tetragonal NdTeCl (P4/nmm, tetragonal), holes by r²SCAN+SOC (remark: The undoped crystal's own electrons and holes change the coefficient by 10 μV/K or more up to 10¹⁸ per cm³ at 600 K and up to 10¹⁹ at 900 K, and the second set's often at heavier doping and lower temperature too. Those values hang on the gap, and on giving electrons and holes the same relaxation time. r2SCAN usually makes a gap too narrow. In the DFT code and without spin-orbit coupling, HSE06 gives these bands a gap of 1.00 eV) → peak τ-scaled power factor σS²/τ at room temperature 3.9 ×10¹⁰ W/(m K² s), peak τ-scaled power factor σS²/τ at 600 K 12 ×10¹⁰ W/(m K² s), peak τ-scaled power factor σS²/τ at 900 K 20 ×10¹⁰ W/(m K² s)
perovskite GdCrO3 by r²SCAN+U (remark: the magnetic order is undecided) → maximum atomic magnetic moment μ_max 6.85 μB, spontaneous magnetization 0.00 T, energy change from FM to the most stable non-FM ordering -25 meV per magnetic atom
monoclinic CaAg2NpCl8 (P2/m, monoclinic) by HSE06 hybrid DFT → calculated energy band gap 2.13 eV
tetragonal Hf2Al (I4/mcm, tetragonal) by r2SCAN meta-GGA → Al NQCC (absolute value) 4.97 MHz, highest pure quadrupole resonance frequency of aluminum 1.49 MHz
La12In3Al (P4/mmm) by r2SCAN meta-GGA → E_form -0.34 eV/atom
tetragonal Ba4Bi3CuO12 (I4/mmm, tetragonal) by r²SCAN+U → net spin moment 0.02 μ_B/atom
orthorhombic MgAgGa6 (Cmmm, orthorhombic) by r2SCAN meta-GGA → L* (CIELAB colour) 96, a* 0.00, CIELAB b* 1, metric chroma C*_ab 1
Sc6N5 (C2/m) by r2SCAN meta-GGA → scandium 3d occupation number per atom 1.5, DOS-weighted average of E − E_F over occupied Sc 3d states -3.31 eV, nitrogen 2p occupation number per atom 4.3, DOS-weighted average of E − E_F over occupied N 2p states -3.93 eV
orthorhombic LiSi2N3 (Cmc21, orthorhombic), temperature: 300 K by r2SCAN meta-GGA → κ_ph ∥ a 50 W/m-K, κ_L,b 70 W/m-K, c-axis lattice thermal conductivity 67 W/m-K
trigonal AlSiCN (P3m1, trigonal), Be substituting for Al by r²SCAN+rVV10, against HSE06's band edges → dopant acceptor ionization energy E_A − E_V 0.81 eV, depth ΔE of the deepest defect level from the closer of E_c and E_v 0.81 eV
trigonal Y2CF2 (P-3m1, trigonal), temperature: 300 K by r2SCAN meta-GGA → single-grain lattice thermal conductivity κ_l (a axis, 100 nm grain) 6.2 W/m-K, lattice contribution to the thermal conductivity along b within one grain of size 100 nm 6.2 W/m-K, phonon thermal conductivity in the c direction inside one 100 nm grain 4.0 W/m-K
orthorhombic In3NbO7 (C2221, orthorhombic) by HSE06 hybrid DFT (remark: doubtful: it includes the strain energy of another functional's geometry) → E_form -1.94 eV/atom
monoclinic ScSb3STe5 (Pm, monoclinic) by MACE-MPA-0+D3(BJ) (machine-learned potential) → softest optical mode frequency at q = 0 (negative if unstable) 41.46 1/cm
cubic ordered ZnSe0.75S0.25(110) surface (P-43m, cubic), outermost layer Zn2SeS, subsurface Zn2Se2, from the bulk band edges by r2SCAN meta-GGA → conduction band minimum below the vacuum level 3.97 eV
Na2BeGeTe4 (I-4) by r²SCAN+rVV10 → E_form -0.55 eV/atom
zinc-blende InP, P on the In site paired with an In-site vacancy by HSE06 hybrid DFT (remark: P_In–v_In(+1) can rearrange into a lower defect; P_In–v_In can rearrange into a lower defect; v_In(0) can rearrange into a lower defect; the host may rearrange around v_In(0); v_In can rearrange into a lower defect) → binding energy E_b (Fermi level at the valence band maximum, isolated defects minus complex) 0.47 eV
Ni6Ge2Sb (P-62m) by r2SCAN meta-GGA → bulk elastic modulus 168 GPa
monoclinic YNbO4 (P2/c, monoclinic) by r2SCAN meta-GGA → volume per atom 12.2 Å³ per atom [measured: YNbO4 (C2/c): volume 12.22 Å³/atom (diffraction)]
rhombohedral PtCu6 (R-3m, rhombohedral) by HSE06 hybrid DFT → N(E) within ~0.4 eV of E_F 0.227 states/eV per atom
orthorhombic RaPb4S5 (Immm, orthorhombic) by r²SCAN shifted to the HSE06 gap+SOC → calculated onset–gap separation (E_onset − E_gap) 0.15 eV, direct absorption onset at α = 10 μm⁻¹ 1.79 eV, optical absorption coefficient for vertical transitions at a wavelength of 589 nm 19 per μm, maximum theoretical PV efficiency for a 0.5-micrometer-thick absorber (direct absorption only) 27.8 %
Mo on InGaP2(001) by r2SCAN meta-GGA → interfacial energy per unit area (γ_int) 0.65 J/m2
amorphous InGaZnO4, In on Ga's site by HSE06 hybrid DFT (remark: this method failed its lab check; a learned potential made the glass; only 2 of 6 sites gave a value) → std. dev. of the 0/-2 charge transition level (above VBM, over sites) 0.02 eV
FeB-type TiB by B3LYP → unit-cell edge length a 6.127 angstrom, unit-cell parameter b 3.043 angstrom, unit cell dimension c 4.572 angstrom [measured: a = 6.12, b = 3.06, c = 4.56 Å (diffraction, on the paper's own axes)]
orthorhombic Sr3Cu6Ga5 (Immm, orthorhombic) by r2SCAN meta-GGA → real permittivity ε′ at 633 nm -8.0, Im(ε) at 633 nm 14
monoclinic Na2Sn2S3 (Cm, monoclinic) by r2SCAN meta-GGA → clamped-ion permittivity ε_∞ computed with the r2SCAN functional 6.08
Tb6AuSb5 (C2/m) by r2SCAN meta-GGA → volume per atom 29.3 Å³ per atom
monoclinic NbW2Cu2Al4 (C2/m, monoclinic) by SG4 → N(E) within ~0.4 eV of E_F 0.680 states/eV per atom
tetragonal ZnAl2SnAs4 (I-42m, tetragonal) by GGA-PBEsol → E_form -0.29 eV/atom
tetragonal GdCoSi3 (I4mm, tetragonal) by r2SCAN meta-GGA → bulk elastic modulus 130 GPa
Gd3MoO7 (P212121) by r²SCAN+U → E(VB) − E(VB−1) in the spin channel of the valence-band maximum 0.00 eV
a-ZrO2 covered by largely disordered RuSc, with 4.5 interfacial O atoms per nm² by r2SCAN meta-GGA (remark: a learned potential made the glass) → Φ_m of the separated electrode 3.589 eV
In4Sn3O12 (P1), Cr on Sn's site, site 1a at 0.4 0.69 0.86, in the growth that favours it most by r²SCAN with HSE06 band edges → E_form at the VBM (q = +2) -2.62 eV, E_form at the VBM (q = -1) 3.02 eV